crystal & functional & average volume per atom [A^3/atom] & observed \\
\hline
double perovskite Ba₂EuO₆Sb & r2SCAN & 15 & volume = 15.29 Å³/atom (diffraction) \\